Simulation summary

crystal	space group	system	theory	remark	result	expt.
Co6GeSi	P4/mmm	-	r²SCAN	metallic, and in good metals electrons carry most of the heat	Pugh's ratio B/G 2.14; longitudinal sound velocity 6.24 km/s; shear wave velocity 3.35 km/s; mean acoustic wave velocity 3.74 km/s; Debye temperature TD 497 K; lower limit of lattice thermal conductivity 1.4 W/m-K	-
Ga10 Pt1 Sr2	I4/mmm	-	r²SCAN	-	ħω_p 4.49 eV; RMS Fermi velocity 7.35 ×10⁵ m/s; figure of merit ρ0λ 19.1 ×10⁻¹⁶ Ω m²; ωp,min 3.00 eV; largest principal plasma frequency 5.07 eV; ρ × λ (best axis) 15.3 ×10⁻¹⁶ Ω m²	-
S1 Sb3 Sc4	Cmmm	-	r2SCAN+rVV10	-	ΔHf -1.33 eV per atom	-
As2 Sb1 Sn1	R3m	-	rVV10	-	average DOS within approximately ±0.4 eV of the Fermi level 0.473 states/eV per atom	-
C₆H₁₆O₄P₂	P-1	8 GPa	optPBE-vdW	-	effective mass of electrons 1.01 m_0	-
Hf2 Ni3 Si4(1 0 1) surface	Cmce	-	the study of adsorption in HSE06+D4 (starting from r2SCAN's structures)	-	adsorption energy of hydrogen from HSE06 with the D4 dispersion correction -0.94 eV; energy of adsorption of CO from the D4-corrected HSE06 hybrid functional -1.85 eV; E_ads(H) − E_ads(CO) (HSE06+D4) 0.91 eV	-
Ca1 P1 Pt3	P4/nmm	-	r²SCAN	-	maximum phonon wavenumber 472 cm⁻¹; DOS-weighted average phonon frequency ωav 158 cm⁻¹; Debye temperature θD from the average phonon frequency 303 K; largest gap in the vibrational density of states (VDOS) 111 cm⁻¹; ZPVE 29.4 meV per atom; specific heat cv at 298 K 0.178 J/(g K)	-
Cd6 Yb1	I23	-	DFT-LDA	-	average volume per atom 20.8 Å³ per atom	volume 22.76 Å³/atom (diffraction)